Computed values

Mg2SSe (space group P3m1, trigonal) | PBEsol (remark: without LO-TO splitting) | top optical phonon: 331 cm⁻¹
MgZnSe2 (space group P-4m2) | LDA | static permittivity: 8.6
Ca2TlAsTe4 (space group Cm, monoclinic) | r²SCAN | shear modulus: 19.5 GPa | Young's modulus: 48 GPa
Hf3Tc3BeGe2 (space group P-62m) | PBEsol | energy of formation: -0.62 eV per atom
Ni3CuZn4 (space group I4/mmm) | r²SCAN | density: 8.84 g/cm³ | cohesive energy: 3.18 eV/atom | states at Fermi level: 0.312 per eV per atom
Lu3SiC (space group Pm-3m, cubic) | r²SCAN | density: 9.45 g/cm³ | cohesive energy: 5.66 eV/atom | states at Fermi level: 0.39 per eV per atom
rutile MnO2 | PBE+D3(BJ) (remark: not the ground state) | net moment: 1.00 μB per atom
L11 PtCu (space group R-3m), +3% biaxial strain in the (0001) plane | PBE | lowest optical phonon at the zone centre (negative if imaginary): 114.7 cm⁻¹
hexagonal CdTe, P = 4.5 GPa | LDA | computed band gap: 0.93 eV [expt.: CdTe (wurtzite, P63mc): band gap = 1.53 eV (nanostructure, micro-photoluminescence)]
NaNO2 (space group Imm2, orthorhombic) | LDA | mean electron mass: 2.58 electron masses
Ruddlesden-Popper TiSr2O4 (space group I4/mmm, tetragonal) | rigid-ion Morse (force field) | volume: 13.8 Å³ per atom [expt.: volume = 13.58 Å³/atom (diffraction)]
Cu3O4 (space group Imma, orthorhombic) | r²SCAN | largest atomic moment: 0.93 μB | magnetisation: 0.00 T | size of the spin polarisation at Fermi level: 0.0 % | lead of parallel spins over the best other order: -16 meV per magnetic atom
half-Heusler CoTiSb | B3LYP | computed smallest direct gap: 2.982 eV
Ga4Ti2Sc3 (space group P6_3/mcm, hexagonal) | PBE | volume: 18.3 Å³ per atom
BiNaS2 (space group R-3m, rhombohedral) | PET-OMAD-S (machine-learned potential) | shear modulus (Hill average): 25.89 GPa | Young's modulus (Hill average): 64.39 GPa | elastic constant C11: 84.24 GPa | elastic constant C12: 26.03 GPa | elastic constant C13: 25.05 GPa | elastic constant C33: 60.64 GPa
NbLi4NaO5 (space group P-1, triclinic) | r²SCAN | density: 3.32 g/cm³ | energy above competing phases: 14 meV/atom | cohesive energy: 4.95 eV/atom
ZnC2 (space group P-3m1, trigonal), wavelength: 633, thickness: 10 | r²SCAN | chroma C*: 7 | share of sunlight that a flat surface absorbs: 51 % | transmittance of daylight through a film 10 nm thick: 47 % | width of the hyperbolic range of photon energy: 1.21 eV | contrast of the reflectance between polarisations at 633 nm: 6 points
sodium complexed with sulfur in Al30In6N36 | HSE06 with charge correction, and PBE+U band edges corrected to HSE06 | level above the valence edge: 1.444 eV
AlBAs2 (space group R3m) | PBEsol | lowest optical phonon at the zone centre (negative if imaginary): 85.24 cm⁻¹ | mean lattice thermal conductivity at 300 K: 56.20 W/(m K) | lattice thermal conductivity across the c axis at 300 K: 59.57 W/(m K) | lattice thermal conductivity along the c axis at 300 K: 49.44 W/(m K) | mean lattice thermal conductivity at 300 K with a single isotope of each element: 56.79 W/(m K)
Ta3Sb2 (space group R-3m, rhombohedral) | r²SCAN | volume: 21.1 Å³ per atom
AlSc2N3 (space group Immm, orthorhombic) | PBEsol | density: 4.274 g/cm³ | mean distance to the nearest neighbour: 2.126 Å | lattice constant a: 3.059 Å | lattice constant b: 4.413 Å | lattice constant c: 9.147 Å | mean distance from the Al site to its 6 nearest neighbours: 2.131 Å
Sn4Se3S5 (space group Cm, monoclinic), 2D sheet, 1L | PBE+D3(BJ) | cleavage energy: 0.34 J/m²
NiAs-type MgTe (space group P6_3/mmc, hexagonal) | PBE | computed least direct gap: 1.79 eV [expt.: MgTe (F-43m): band gap = 3.5 eV (quoted in the Experimental column of Table 1)]
Ca2CN2Cl2 (space group C2/m, monoclinic) | r²SCAN | bulk modulus: 54 GPa